Calculated properties

Within r²SCAN, Ti6Al2C in Fm-3m is found to have a vibrational entropy at 50 K of 11.7 J/(mol K), a vibrational entropy at 100 K of 58.5 J/(mol K), a vibrational entropy at 200 K of 156.6 J/(mol K), a vibrational entropy at 298 K of 230.4 J/(mol K), a vibrational entropy at 600 K of 376.2 J/(mol K) and a vibrational entropy at 1000 K of 488.7 J/(mol K).
Within r²SCAN, C40 niobium disilicide (NbSi2) in P6222 is found to have a vibrational entropy at 100 K of 11.1 J/(mol K), a vibrational entropy at 200 K of 39.6 J/(mol K), a vibrational entropy at 298 K of 63.3 J/(mol K), a vibrational entropy at 600 K of 111.6 J/(mol K) and a vibrational entropy at 1000 K of 149.1 J/(mol K). In experiments on NbSi2 (P6222), the standard entropy is 69.873 J/(mol K) (298 K).
Within r²SCAN, InO7SbY2 in Imma is found to have a vibrational entropy at 50 K of 13 J/(mol K), a vibrational entropy at 100 K of 55 J/(mol K), a vibrational entropy at 200 K of 145 J/(mol K), a vibrational entropy at 298 K of 222 J/(mol K), a vibrational entropy at 600 K of 388 J/(mol K) and a vibrational entropy at 1000 K of 521 J/(mol K).
BaSr3F8 in Pm-3m was studied in r²SCAN, where its vibrational entropy at 50 K equals 24 J/(mol K), its vibrational entropy at 100 K equals 95 J/(mol K), its vibrational entropy at 200 K equals 238 J/(mol K), its vibrational entropy at 298 K equals 342 J/(mol K), its vibrational entropy at 600 K equals 541 J/(mol K) and its vibrational entropy at 1000 K equals 691 J/(mol K).
Ba2YScS5 in Cmc21 was studied in r²SCAN+rVV10, where its vibrational entropy at 50 K equals 30.6 J/(mol K), its vibrational entropy at 100 K equals 98.1 J/(mol K), its vibrational entropy at 200 K equals 212.4 J/(mol K), its vibrational entropy at 298 K equals 292.5 J/(mol K), its vibrational entropy at 600 K equals 443.7 J/(mol K) and its vibrational entropy at 1000 K equals 556.2 J/(mol K).
Within r²SCAN+rVV10, AsBrCd3I2 in Pm is found to have a vibrational entropy at 50 K of 97.3 J/(mol K), a vibrational entropy at 100 K of 182.7 J/(mol K), a vibrational entropy at 200 K of 290.5 J/(mol K), a vibrational entropy at 298 K of 357.7 J/(mol K), a vibrational entropy at 600 K of 478.1 J/(mol K) and a vibrational entropy at 1000 K of 567.0 J/(mol K).
Within r²SCAN, Nb3Si in I-4 is found to have a vibrational entropy at 50 K of 8.0 J/(mol K), a vibrational entropy at 100 K of 33.2 J/(mol K), a vibrational entropy at 200 K of 80.4 J/(mol K), a vibrational entropy at 298 K of 114.8 J/(mol K), a vibrational entropy at 600 K of 180.8 J/(mol K) and a vibrational entropy at 1000 K of 231.2 J/(mol K).
PtS2 (platinum(IV) sulfide) in Fd-3m was studied in r²SCAN, where its vibrational entropy at 50 K equals 6.9 J/(mol K), its vibrational entropy at 100 K equals 20.7 J/(mol K), its vibrational entropy at 200 K equals 51.3 J/(mol K), its vibrational entropy at 298 K equals 75.9 J/(mol K), its vibrational entropy at 600 K equals 124.5 J/(mol K) and its vibrational entropy at 1000 K equals 161.7 J/(mol K). Measurements on PtS2 (P-3m1) find a standard entropy of 74.68 J/(mol K) (298 K).
BaAuSeF in Cmme was studied in r²SCAN, where its vibrational entropy at 50 K equals 33.6 J/(mol K), its vibrational entropy at 100 K equals 74.4 J/(mol K), its vibrational entropy at 200 K equals 132.0 J/(mol K), its vibrational entropy at 298 K equals 169.6 J/(mol K), its vibrational entropy at 600 K equals 237.6 J/(mol K) and its vibrational entropy at 1000 K equals 288.4 J/(mol K).
Within r²SCAN+rVV10, InSSb in Cm is found to have a vibrational entropy at 50 K of 20.7 J/(mol K), a vibrational entropy at 100 K of 48.3 J/(mol K), a vibrational entropy at 200 K of 89.4 J/(mol K), a vibrational entropy at 298 K of 117.0 J/(mol K), a vibrational entropy at 600 K of 167.7 J/(mol K) and a vibrational entropy at 1000 K of 205.5 J/(mol K).
K2MoO2S2 in C2/c was studied in r²SCAN+rVV10, where its vibrational entropy at 50 K equals 28.0 J/(mol K), its vibrational entropy at 100 K equals 79.8 J/(mol K), its vibrational entropy at 200 K equals 160.3 J/(mol K), its vibrational entropy at 298 K equals 216.3 J/(mol K), its vibrational entropy at 600 K equals 327.6 J/(mol K) and its vibrational entropy at 1000 K equals 413.7 J/(mol K).
Within r²SCAN+U, O13Sr2Ti6 in C2/m is found to have a vibrational entropy at 50 K of 29 J/(mol K), a vibrational entropy at 100 K of 101 J/(mol K), a vibrational entropy at 200 K of 267 J/(mol K), a vibrational entropy at 298 K of 410 J/(mol K), a vibrational entropy at 600 K of 724 J/(mol K) and a vibrational entropy at 1000 K of 981 J/(mol K).
C6H5O2N in P-1 was studied in r²SCAN+rVV10, where its vibrational entropy at 50 K equals 18 J/(mol K), its vibrational entropy at 100 K equals 49 J/(mol K), its vibrational entropy at 200 K equals 99 J/(mol K), its vibrational entropy at 298 K equals 143 J/(mol K), its vibrational entropy at 600 K equals 262 J/(mol K) and its vibrational entropy at 1000 K equals 389 J/(mol K).
Within r²SCAN+rVV10, Tl2Sn2S3 in C2/c is found to have a vibrational entropy at 50 K of 76.3 J/(mol K), a vibrational entropy at 100 K of 151.9 J/(mol K), a vibrational entropy at 200 K of 253.4 J/(mol K), a vibrational entropy at 298 K of 318.5 J/(mol K), a vibrational entropy at 600 K of 438.2 J/(mol K) and a vibrational entropy at 1000 K of 526.4 J/(mol K).
Within r²SCAN+rVV10, α-bismuth monobromide (BiBr) is found to have a vibrational entropy at 50 K of 24.4 J/(mol K), a vibrational entropy at 100 K of 50.6 J/(mol K), a vibrational entropy at 200 K of 82.6 J/(mol K), a vibrational entropy at 298 K of 102.0 J/(mol K), a vibrational entropy at 600 K of 136.6 J/(mol K) and a vibrational entropy at 1000 K of 162.0 J/(mol K).
LiO8 in P2/m was studied in r²SCAN+rVV10, where its vibrational entropy at 50 K equals 21.6 J/(mol K), its vibrational entropy at 100 K equals 75.6 J/(mol K), its vibrational entropy at 200 K equals 171.0 J/(mol K), its vibrational entropy at 298 K equals 239.4 J/(mol K), its vibrational entropy at 600 K equals 371.7 J/(mol K) and its vibrational entropy at 1000 K equals 478.8 J/(mol K).
Within r²SCAN, MoN2 (molybdenum dinitride) in P-6m2 is found to have a vibrational entropy at 50 K of 0.6 J/(mol K), a vibrational entropy at 100 K of 3.6 J/(mol K), a vibrational entropy at 200 K of 16.2 J/(mol K), a vibrational entropy at 298 K of 30.9 J/(mol K), a vibrational entropy at 600 K of 69.6 J/(mol K) and a vibrational entropy at 1000 K of 104.1 J/(mol K).
Ti3GeO8 in C222 was studied in r²SCAN, where its vibrational entropy at 50 K equals 6 J/(mol K), its vibrational entropy at 100 K equals 34 J/(mol K), its vibrational entropy at 200 K equals 114 J/(mol K), its vibrational entropy at 298 K equals 190 J/(mol K), its vibrational entropy at 600 K equals 364 J/(mol K) and its vibrational entropy at 1000 K equals 508 J/(mol K).
Ca2HfO6V in P21/c was studied in r²SCAN+U, where its vibrational entropy at 50 K equals 9 J/(mol K), its vibrational entropy at 100 K equals 44 J/(mol K), its vibrational entropy at 200 K equals 126 J/(mol K), its vibrational entropy at 298 K equals 198 J/(mol K), its vibrational entropy at 600 K equals 350 J/(mol K) and its vibrational entropy at 1000 K equals 473 J/(mol K).
Cu2GeK2S4 in P2/c was studied in r²SCAN, where its vibrational entropy at 50 K equals 45.0 J/(mol K), its vibrational entropy at 100 K equals 122.4 J/(mol K), its vibrational entropy at 200 K equals 240.3 J/(mol K), its vibrational entropy at 298 K equals 321.3 J/(mol K), its vibrational entropy at 600 K equals 472.5 J/(mol K) and its vibrational entropy at 1000 K equals 585.0 J/(mol K).
Within r²SCAN+rVV10, CdSe2Zn in P3m1 is found to have a vibrational entropy at 50 K of 27.2 J/(mol K), a vibrational entropy at 100 K of 65.2 J/(mol K), a vibrational entropy at 200 K of 122.4 J/(mol K), a vibrational entropy at 298 K of 159.6 J/(mol K), a vibrational entropy at 600 K of 227.6 J/(mol K) and a vibrational entropy at 1000 K of 278.4 J/(mol K).
Mn2O6SnZr in R3 was studied in r²SCAN+U, where its vibrational entropy at 50 K equals 10 J/(mol K), its vibrational entropy at 100 K equals 46 J/(mol K), its vibrational entropy at 200 K equals 130 J/(mol K), its vibrational entropy at 298 K equals 202 J/(mol K), its vibrational entropy at 600 K equals 355 J/(mol K) and its vibrational entropy at 1000 K equals 477 J/(mol K).
BaNd2O5Pd in P4/mbm was studied in r²SCAN, where its vibrational entropy at 50 K equals 21.6 J/(mol K), its vibrational entropy at 100 K equals 72.0 J/(mol K), its vibrational entropy at 200 K equals 164.7 J/(mol K), its vibrational entropy at 298 K equals 235.8 J/(mol K), its vibrational entropy at 600 K equals 378.0 J/(mol K) and its vibrational entropy at 1000 K equals 489.6 J/(mol K).
ZrTe3 (zirconium tritelluride) in P21/m was studied in r²SCAN+rVV10, where its vibrational entropy at 50 K equals 26.4 J/(mol K), its vibrational entropy at 100 K equals 70.4 J/(mol K), its vibrational entropy at 200 K equals 130.4 J/(mol K), its vibrational entropy at 298 K equals 168.4 J/(mol K), its vibrational entropy at 600 K equals 237.2 J/(mol K) and its vibrational entropy at 1000 K equals 288.0 J/(mol K).
Within r²SCAN, InNbO8Te2 in Pca21 is found to have a vibrational entropy at 50 K of 22 J/(mol K), a vibrational entropy at 100 K of 71 J/(mol K), a vibrational entropy at 200 K of 172 J/(mol K), a vibrational entropy at 298 K of 256 J/(mol K), a vibrational entropy at 600 K of 436 J/(mol K) and a vibrational entropy at 1000 K of 581 J/(mol K).
Within r²SCAN+rVV10, C7H3N2NaO6 in P3121 is found to have a vibrational entropy at 50 K of 34 J/(mol K), a vibrational entropy at 100 K of 89 J/(mol K), a vibrational entropy at 200 K of 184 J/(mol K), a vibrational entropy at 298 K of 264 J/(mol K), a vibrational entropy at 600 K of 462 J/(mol K) and a vibrational entropy at 1000 K of 652 J/(mol K).
Within r²SCAN, B2Ge2O5 in P1 is found to have a vibrational entropy at 50 K of 10.8 J/(mol K), a vibrational entropy at 100 K of 38.7 J/(mol K), a vibrational entropy at 200 K of 94.5 J/(mol K), a vibrational entropy at 298 K of 143.1 J/(mol K), a vibrational entropy at 600 K of 260.1 J/(mol K) and a vibrational entropy at 1000 K of 362.7 J/(mol K).
Al2Hf6N in Fm-3m was studied in r²SCAN, where its vibrational entropy at 50 K equals 40.5 J/(mol K), its vibrational entropy at 100 K equals 117.0 J/(mol K), its vibrational entropy at 200 K equals 233.1 J/(mol K), its vibrational entropy at 298 K equals 312.3 J/(mol K), its vibrational entropy at 600 K equals 461.7 J/(mol K) and its vibrational entropy at 1000 K equals 575.1 J/(mol K).
CoCr4O8Zn in F-43m was studied in r²SCAN+U, where its vibrational entropy at 50 K equals 7 J/(mol K), its vibrational entropy at 100 K equals 36 J/(mol K), its vibrational entropy at 200 K equals 123 J/(mol K), its vibrational entropy at 298 K equals 211 J/(mol K), its vibrational entropy at 600 K equals 416 J/(mol K) and its vibrational entropy at 1000 K equals 584 J/(mol K).
Within r²SCAN, FO2Sb in Cc is found to have a vibrational entropy at 100 K of 16.8 J/(mol K), a vibrational entropy at 200 K of 49.2 J/(mol K), a vibrational entropy at 298 K of 76.4 J/(mol K), a vibrational entropy at 600 K of 135.6 J/(mol K) and a vibrational entropy at 1000 K of 184.0 J/(mol K).
Al2Te5 in I4/m was studied in r²SCAN+rVV10, where its vibrational entropy at 50 K equals 50.4 J/(mol K), its vibrational entropy at 100 K equals 119.7 J/(mol K), its vibrational entropy at 200 K equals 216.3 J/(mol K), its vibrational entropy at 298 K equals 280.7 J/(mol K), its vibrational entropy at 600 K equals 399.0 J/(mol K) and its vibrational entropy at 1000 K equals 487.2 J/(mol K).
α-bismuth(III) oxide (Bi2O3) was studied in r²SCAN, where its vibrational entropy at 50 K equals 21.0 J/(mol K), its vibrational entropy at 100 K equals 53.0 J/(mol K), its vibrational entropy at 200 K equals 106.0 J/(mol K), its vibrational entropy at 298 K equals 146.0 J/(mol K), its vibrational entropy at 600 K equals 226.5 J/(mol K) and its vibrational entropy at 1000 K equals 288.5 J/(mol K). When Bi2O3 (P21/c) is measured, the standard entropy is 152 J/(mol K) (298.15 K, evaluated compilation).